Compound & Symmetry & Case & Method & Result & lab value \\
\hline
D019 Fe$_{3}$Ga & P6$_{3}$/mmc & uniaxially strained by +1.6% along [0001], zero transverse strain & HSE & electronic DOS in a window of about ±0.2 eV centered on the Fermi energy 0.398 states/eV per atom; spin polarization P close to the Fermi level -29.16 %; maximum site-projected spin moment 3.102 μ_B & unstrained Fe3Ga (Fm-3m): ordered moment 1.7 μB (for Fe) \\
ordered Cd$_{0.5}$Zn$_{0.5}$S & P4/mmm & constrained to the CdZnSe$_{2}$ lattice & r²SCAN & electronic DOS in a window of about ±0.2 eV centered on the Fermi energy 0.198 states/eV per atom; Fermi velocity averaged over the Fermi surface 2.433 10⁵ m/s & - \\
Hf4 Pd1 Pt1 & P4/mmm & under uniaxial strain of -1.2% in the [001] direction & GGA-PBEsol & electronic DOS in a window of about ±0.2 eV centered on the Fermi energy 0.515 states/eV per atom; energy difference ΔE with respect to the unstrained lattice 0.744 meV per atom; uniaxial tensile stress (negative in compression) -1.213 GPa & - \\
Ir3 Pd5 & P4/mmm & - & TPSS & electronic DOS in a window of about ±0.2 eV centered on the Fermi energy 1.580 states/eV per atom & - \\
Mo1 Ni1 Ru1 & P$\bar{6}$m2 & - & GGA-PBEsol & electronic DOS in a window of about ±0.2 eV centered on the Fermi energy 1.473 states/eV per atom; Fermi velocity averaged over the Fermi surface 2.874 10⁵ m/s; Voigt–Reuss–Hill shear modulus 71.82 GPa; Young's modulus (Voigt–Reuss–Hill average) 198.5 GPa; elastic stiffness c11 418.0 GPa; elastic stiffness c12 237.2 GPa & - \\
Al3 Co1 Ti2 & R$\bar{3}$m & at p = 8 GPa & LDA & electronic DOS in a window of about ±0.2 eV centered on the Fermi energy 1.015 states/eV per atom & - \\
P3 Y2 Zr1 & I4/mmm & (100) surface plane, 7.7-Å-thick slab & GGA-PBEsol & electronic DOS in a window of about ±0.2 eV centered on the Fermi energy 0.350 states/eV per atom & - \\
Pd2 Zn2 Zr1 & - & thin film exposing the (100) face, ~11 Å thick, indexed on the ordered crystal's axes & r²SCAN & electronic DOS in a window of about ±0.2 eV centered on the Fermi energy 0.669 states/eV per atom & - \\
Ti8Ge & I4/mmm & +2% uniaxial strain along [110], other dimensions held & GGA-PBEsol & electronic DOS in a window of about ±0.2 eV centered on the Fermi energy 1.242 states/eV per atom; energy difference ΔE with respect to the unstrained lattice 3.217 meV per atom; uniaxial tensile stress (negative in compression) 3.181 GPa & - \\
ordered AlZrTe$_{0.5}$Se$_{0.5}$ & P4mm & -1% (110) biaxial strain & revTPSS & electronic DOS in a window of about ±0.2 eV centered on the Fermi energy 0.683 states/eV per atom; energy difference ΔE with respect to the unstrained lattice 1.275 meV per atom; mean in-plane stress σ$_{∥}$ (positive = tensile) -0.783 GPa & - \\
Co1 H6 K2 Zn1 & P$\bar{3}$m1 & - & HSE & electronic DOS in a window of about ±0.2 eV centered on the Fermi energy 0.106 states/eV per atom; spin polarization P close to the Fermi level 100 %; maximum site-projected spin moment 0.898 μ_B & - \\
Ge1 Ir1 Ni1 Si1 & Pmc2$_{1}$ & - & GGA-PBEsol & electronic DOS in a window of about ±0.2 eV centered on the Fermi energy 0.343 states/eV per atom; Voigt–Reuss–Hill shear modulus 77.34 GPa; Young's modulus (Voigt–Reuss–Hill average) 204.2 GPa; Poisson's ratio ν$_{H}$ in the Hill approximation 0.320; speed of sound (longitudinal, polycrystalline) 5.232 km s⁻¹; v$_{t}$ (polycrystal) 2.692 km s⁻¹ & - \\
Al1 Mo5 & Cmmm & - & HSEsol & electronic DOS in a window of about ±0.2 eV centered on the Fermi energy 0.631 states/eV per atom & - \\
ordered SrZn$_{2}$Ge$_{0.5}$Si$_{1.5}$ & P$\bar{4}$m2 & +2% (001) biaxial strain & PBEsol+D3 & electronic DOS in a window of about ±0.2 eV centered on the Fermi energy 0.253 states/eV per atom & - \\
Ge2 Hf1 Rh3 & P6$_{3}$/mmc & (10$\bar{1}$0) surface plane, 7.3-Å-thick slab & mTASK & electronic DOS in a window of about ±0.2 eV centered on the Fermi energy 0.516 states/eV per atom & - \\
Al1 Cd4 Hf5 & P4/mmm & - & HSE12s+SOC & electronic DOS in a window of about ±0.2 eV centered on the Fermi energy 0.755 states/eV per atom & - \\